Computed values

r2SCAN+rVV10 predicts that a vertical In2Se3-oct/MoTe2 heterostructure of monolayers (remark: unreliable, as it has next to no gap) has a binding energy of 15.78 meV/Å², a spacing of 3.647 Å and an interface dipole of 0.562 eV.
r2SCAN with HSE06's shift gives amorphous Ge-Se-Te (27 at.% Se and 23 at.% Te, balance Ge) (remark: a learned potential made the glass; this method failed a lab check: Tauc gap, between like materials) a calculated Tauc gap of 0.594 eV.
r2SCAN+rVV10 with HSE06 band edges gives I-42d CuGaTe2(110) on F-43m InP(110) a valence offset (film less substrate) of 0.66 eV.
DFT (r2SCAN) gives Ir1 Ni1 Ta1 Zn1 in #216 a sunlight absorbed by an opaque piece of 47 %, a daylight through a 10 nm film of 22 % and a mean interband ε2 from 800 to 2500 nm of 50.
DFT (r2SCAN) gives Ga3 Ir2 Y1 in #63 a unscreened plasma energy of free electrons of 4.53 eV, a least unscreened plasma energy over polarisations of 3.97 eV, a lowest plasmon of 15.19 eV, a plasmonic quality −ε1/ε2 at 633 nm of 0.16, a sunlight absorbed by an opaque piece of 44 % and a daylight through a 10 nm film of 31 %.
DFT (r2SCAN) predicts that F1 La1 O3 Te1 in #2 (+1% uniaxial deformation along [100], cell otherwise fixed) has a lowest optical phonon at the zone centre (negative if imaginary) of 36.95 cm⁻¹, a mean electronic relative permittivity of 3.049 and a long-wavelength refractive index (mean over directions) of 1.746.
r2SCAN with HSE06 band edges predicts that an O self-interstitial in C2 Ca1 O6 Zn1 in #148 (at the chemical potential limit most favorable to the defect) has a formation energy with Fermi level in mid gap of 2.48 eV.
HSEsol predicts that Mo3Ru2Ni in P-6m2 has a lowest optical phonon at the zone centre (negative if imaginary) of 67.36 cm⁻¹.
r2SCAN+rVV10 gives TcC3O3Cl in I-43m an elastic constant (C11) of 21.2 GPa, an elastic constant (C12) of 11.3 GPa and an elastic constant (C44) of 11.3 GPa.
DFT (r2SCAN) gives Cu1 Nb2 Te4 in #6 an interband ε2 (3 eV) of 12 and an interband ε2 (5 eV) of 11.
DFT (r2SCAN) predicts that the (110) surface of Co3FeS4 in P-43m (ending in half a plane of Co2S2 over CoFeS2) has a work function of 5.49 eV.
r2SCAN+rVV10 predicts that C10H10Cl2N2O2 in #4 has an electron density of states mass of 9.4 m_e, an effective density of conduction states at 300 K of 7.2e+20 per cm³, a distance to the next conduction band of 0.00 eV, a hole mass of 4.2 m_e, a hole density of states mass of 8.9 m_e and an effective density of valence states at 300 K of 6.7e+20 per cm³.
DFT (r2SCAN) predicts that Al2 C1 Co1 Nb3 in #227 has a magnetisation of 0.022 T and a spin polarisation at Fermi level of -12 %.
DFT (r2SCAN) predicts that Al2 Fe1 Ir2 Ta1 in #164 has a net moment of 0.00 μB/atom.
DFT (r2SCAN) predicts that LiZrIrSi in F-43m has a volume of 14.8 Å³/atom.
DFT (r2SCAN) gives Ca4ZnO5 in C2/m an energy of formation of -2.84 eV/atom.
PET-OMat-S (machine-learned potential) gives Al3 Ni4 Pd1 in #123 an elastic constant C44 of 108.7 GPa, a Poisson's ratio (Hill average) of 0.315, a longitudinal speed of sound in a polycrystal of 6.023 km/s, a transverse speed of sound in a polycrystal of 3.131 km/s and an elastic Debye temperature of 452.5 K.
DFT (r2SCAN) predicts that Ce3 Ge6 Pd20 in #225 has a mean Bader charge (Ce) of 1.64 e, a mean Bader charge (Pd) of -0.37 e and a mean Bader charge (Ge) of 0.40 e.
HISS predicts that Rh incorporated on the Ti sublattice in Co1 Si1 Ti1 in #157 (1/9 substitution) has a density of states within about 0.4 eV of the Fermi level of 0.249 states/eV per atom.
hybrid DFT (HSE06) gives Cl2 Er1 I1 in #12 (remark: 4f levels left out) a calculated least direct gap of 4.71 eV, a calculated band gap with spin-orbit coupling of 4.30 eV and a calculated least direct gap with spin-orbit coupling of 4.51 eV.
r2SCAN+U gives V3OF5 in C2/m (at 300 K) a lattice thermal conductivity (a) of 11 W/(m K), a lattice thermal conductivity (b) of 8.4 W/(m K) and a lattice thermal conductivity (c) of 8.5 W/(m K).
DFT (r2SCAN) predicts that Be2 P4 Si1 Sn1 in #82 has a mean on site force constant (Be) of 135 N/m, a mean on site force constant (Sn) of 218 N/m, a mean on site force constant (Si) of 242 N/m and a mean on site force constant (P) of 203 N/m.
DFT (r2SCAN) predicts that S3 V2 in #2 has a largest spin moment within a sphere of 1.74 μB.
PBEsol+SOC gives Co3 Pt2 in #164 a calculated band gap of 0.00 eV.
DFT (r2SCAN) gives Re12Fe17 in I-43m a net moment of 1.16 μB/atom.
DFT (r2SCAN) gives Co1 Y1 in #62 a nearest neighbours (Co–Co) of 2.23 Å and a nearest neighbours (Y–Co) of 2.89 Å.
r2SCAN+U+rVV10 gives Mo1 O2 in #160 a gap slope with pressure of -10.8 meV/GPa, a calculated gap slope with log volume of 0.59 eV, a calculated least direct gap slope with log volume of 1.41 eV and a hydrostatic bulk modulus of 54.3 GPa.
r2SCAN+rVV10 predicts that Au1 Sc1 Sr1 Te3 in #62 has a field gradient Vzz (Sr) of 2.54 ×10²¹ V/m², a field gradient's asymmetry (Sr) of 0.66, a quadrupole coupling size (Sr) of 18.7 MHz, a highest NQR line (Sr) of 3.01 MHz, a field gradient Vzz (Sc) of -1.36 ×10²¹ V/m² and a field gradient's asymmetry (Sc) of 0.31.
DFT (r2SCAN) predicts that Au2 Fe1 Pd1 in #123 has a reflectance (450 nm) of 61 %, a reflectance (550 nm) of 59 %, a reflectance (633 nm) of 61 % and a reflectance (650 nm) of 61 %.
DFT (r2SCAN) gives K5InMo4O16 in C2/c a volume of 16.3 Å³/atom. As measured, K5InMo4O16 (Cc) has a volume of 16.25 Å³/atom (diffraction).
HSE12s predicts that S1 Se2 Sn2 Te1 in #156 has a calculated band gap of 0.00 eV.
HSE03 predicts that In5 Sn2 in #12 has a density of states within about 0.4 eV of the Fermi level of 0.453 states/eV per atom.